{"compound": "AsSe2", "space_group": "C2/m", "system": "(31-2) surface, ending in Se over Se and Se", "method": "r2SCAN+rVV10", "surface energy [J/m2]": 0.25}
{"compound": "SrHg₂As₂", "space_group": "R3̄m", "method": "PET-MAD-S 1.6 (machine-learned potential)", "lowest optical phonon at the zone centre (negative if imaginary) [cm⁻¹]": 35.42}
{"compound": "Y₈SnBi₅", "space_group": "I4̄", "method": "DFT-r2SCAN", "mean field temperature [K]": 665, "Curie Weiss temperature [K]": 665, "magnon bandwidth [meV]": 869}
{"compound": "Sr₂SiO₃Cl₂", "space_group": "I4/m", "method": "DFT-r2SCAN", "static dielectric constant": 8.6}
{"compound": "Sn in place of Si at the interface of MoSi2(001) on Si(110)", "system": "1.59×10¹⁴ per cm²", "method": "DFT-HSE06", "remark": "the contact is strongly strained; an idealized interface; the same calculation in r2SCAN failed its lab check", "energy relative to the main interface site (in place of Si, in the interior of Si) [eV]": 0.59, "energy relative to the main interface site (in place of Si, in the second atomic layer of Si) [eV]": 0.42, "energy relative to the main interface site (in place of Si, in the first atomic layer of Si) [eV]": 0.00, "energy relative to the main interface site (in place of Si, in the interior of MoSi2) [eV]": 1.85}
{"compound": "Mn₃CrO₆", "space_group": "P1", "method": "r2SCAN+U", "energy above hull [meV/atom]": 72}
{"compound": "Ba₃HfTiMnO₉", "space_group": "P3m1", "method": "DFT-HSE06", "magnetic moment [μB/atom]": 0.20}
{"compound": "Y₂Cu₄Ga₃Sn", "space_group": "P4̄m2", "method": "DFT-r2SCAN", "resistivity times mean free path along worst axis [×10⁻¹⁶ Ω m²]": 16.6}
{"compound": "LiAu2Zn2", "space_group": "C2/m", "method": "DFT-r2SCAN", "states at the Fermi level [per eV per atom]": 0.25}
{"compound": "La3Ni2Zn2", "space_group": "C2/m", "method": "DFT-r2SCAN", "elastic constant (C46) [GPa]": 2.7}
{"compound": "Zn2Cd2SeTe3", "space_group": "Amm2", "method": "PET-MAD-S 1.6 (machine-learned potential)", "lowest optical phonon at the zone centre (negative if imaginary) [cm⁻¹]": 33.46}
{"compound": "Ca4BiAsO", "space_group": "Cmcm", "method": "DFT-PBEsol", "electron effective mass [m_e]": 0.23}
{"compound": "praseodymium monophosphide", "space_group": "Fm3̄m", "method": "r2SCAN+rVV10", "absorption of a small sphere in water (400 to 700 nm) [μm²/μm³]": 12, "absorption of a small sphere in water (700 to 1350 nm) [μm²/μm³]": 6.0}
{"compound": "Sr₂Ag₃Ga", "space_group": "Pmm2", "method": "DFT-r2SCAN", "mean Bader basin volume (Sr) [Å³]": 20.4, "mean Bader basin volume (Ag) [Å³]": 29.8, "mean Bader basin volume (Ga) [Å³]": 27.2}
{"compound": "CdSnSbP", "space_group": "I2₁2₁2₁", "method": "r2SCAN + spin-orbit coupling", "remark": "The undoped crystal's own electrons and holes change the coefficient by 10 μV/K or more up to 10¹⁸ per cm³ at 300 K, up to 10¹⁹ at 600 K and up to 10²⁰ at 900 K, and the second set's often at heavier doping and lower temperature too. Those values, of which some even have their sign reversed, hang on the gap, and on giving electrons and holes the same relaxation time. r2SCAN usually makes a gap too narrow. HSE06 gives these bands a gap of 0.28 eV", "undoped Seebeck coefficient (a, 300 K) [μV/K]": -76, "undoped Seebeck coefficient (a, 600 K) [μV/K]": -62, "undoped Seebeck coefficient (a, 900 K) [μV/K]": -66, "undoped Seebeck coefficient (b, 300 K) [μV/K]": -76, "undoped Seebeck coefficient (b, 600 K) [μV/K]": -58, "undoped Seebeck coefficient (b, 900 K) [μV/K]": -66}
{"compound": "CrTa₂O₆", "space_group": "P4₂/mnm", "method": "r2SCAN+U", "states at Fermi level with spin-orbit coupling [per eV per atom]": 0.23}
{"compound": "Mg0.625Mn0.375Te", "space_group": "P63mc", "system": "random alloy", "method": "r2SCAN+rVV10", "mean nearest neighbour distances (Mg–Te) [Å]": 2.79, "mean nearest neighbour distances (Mn–Te) [Å]": 2.73}
{"compound": "MnRuP", "space_group": "P6̄2m", "method": "DFT-r2SCAN", "interband ε2 (0.5 eV)": 11, "interband ε2 (0.75 eV)": 30, "interband ε2 (1 eV)": 23, "interband ε2 (1.25 eV)": 19, "interband ε2 (1.5 eV)": 18, "interband ε2 (2 eV)": 21}
{"compound": "Rb₃TlS₃", "space_group": "C2/m", "method": "r2SCAN+rVV10 shifted to the HSE06 gap", "onset of direct absorption at 1 per μm [eV]": 2.91, "calculated onset above band gap [eV]": 0.04, "onset of direct absorption at 10 per μm [eV]": 3.31, "direct absorption at 589 nm [per μm]": 0.00, "efficiency of an ideal solar cell 0.5 μm thick by direct absorption [%]": 5.7}
{"compound": "K₂TlPuO₆", "space_group": "Fm3̄m", "method": "DFT-r2SCAN", "remark": "has imaginary modes; without LO-TO splitting", "highest zone-center phonon [cm-1]": 725}
{"compound": "amorphous aluminum silicon oxynitride (Si/(Al+Si) = 0.44, N/(N+O) = 0.36)", "method": "r2SCAN with HSE06's shift", "remark": "a learned potential made the glass", "calculated Tauc gap [eV]": 5.311, "refractive index at 633 nm": 1.787}
{"compound": "ordered Mg₀.₂₅Zn₀.₇₅S", "space_group": "P4̄3m", "system": "Bi_S defect, site fraction 1/16", "method": "DFT-HSE06", "remark": "doubtful", "calculated widest gap near the Fermi level [eV]": 1.134, "measured": "Mg0.25Zn0.75S (alloy, P63mc): band gap 3.95 eV (film, 300 K, optical transmission)"}
{"compound": "CaV₄CoInSi", "space_group": "I4/mmm", "method": "DFT-r2SCAN", "remark": "the magnetic order is undecided", "largest atomic moment [μB]": 0.39, "magnetisation [T]": 0.01, "size of the spin polarisation at Fermi level [%]": 6, "lead of parallel spins over the best other order [meV per magnetic atom]": 0.0}
{"compound": "Ca₂PtInO₆", "space_group": "P2₁/c", "method": "DFT-r2SCAN", "site moments (Pt) [μB]": 0.28}